Q: What does HSE06 give for N5NbY4 (I4)?
A: The theoretical VBM–CBM gap is 0.0 eV.

Q: What does RPA@r2SCAN give for P2SeTa2Te (C2)?
A: The alloy formation enthalpy from the Immm parent compounds TaPSe and TaPTe is 34.61 meV atom⁻¹.

Q: What does HSE06+D3 give for a sheet of gamma-BrH4N (1 monolayer)?
A: The thickness excluding van der Waals radii is 2.993 angstrom and the cell length a is 5.957 angstrom.

Q: What does SG4 give for the (0 1 0) surface plane of Ag2AsSe3 (Imm2) (film thickness 18.0 Å) (remark: doubtful: it includes the strain energy of another functional's geometry)?
A: The γ_surf is 0.2 J m⁻².

Q: What does r2SCAN-L give for TaV15 (Cmmm)?
A: The density of states within about 0.4 eV of the Fermi energy is 1.647 states/eV per atom.

Task: estimate the r2SCAN+rVV10 result for amorphous Al19.1Hf16.7Si2Zr2O40.3N19.9 (remark: a learned potential made the glass).
Answer: κ_min (Cahill-Pohl, 300 K) 1.1 W/(m·K), high-temperature k_min from the Cahill model 1.3 W/(m·K), longitudinal sound velocity 5.73 km s⁻¹ and transverse acoustic velocity 3.05 km s⁻¹

Q: What does r2SCAN give for Ag3Au2Pd3 (Pmmm)?
A: The mean atomic volume is 16 A^3/atom.

Q: What does HSE06 give for Gd on the Zn site in defect chalcopyrite Ga2S4Zn (I-4) (remark: 4f levels left out)?
A: The trap level E_t − E_v (+/-) is 3.19 eV and the trap depth E_c − E_t (+/-) is 0.35 eV.

Task: estimate the r2SCAN with HSE06's shift result for amorphous IZO (In:Zn = 69:31) (remark: a learned potential made the glass).
Answer: index of refraction at 633 nm 2.160

Q: What does RPBE give for Rh2Sm (Fd-3m)?
A: The formation energy from the elements is -0.7 eV atom⁻¹.
Experiment gives it a formation enthalpy of -196.5 kJ/mol (direct synthesis calorimetry at 1273 K).

Task: estimate the TM result for Au12CuIn3 (Amm2).
Answer: density of states within about 0.4 eV of the Fermi energy 0.308 states/eV per atom

Q: What does r2SCAN+U+rVV10 give for Cl6CsMnRh (P312)?
A: The d_NN(Rh–Cl) is 2.35 angstrom, the d_NN(Mn–Cl) is 2.53 angstrom and the d_NN(Cs–Cl) is 3.41 angstrom.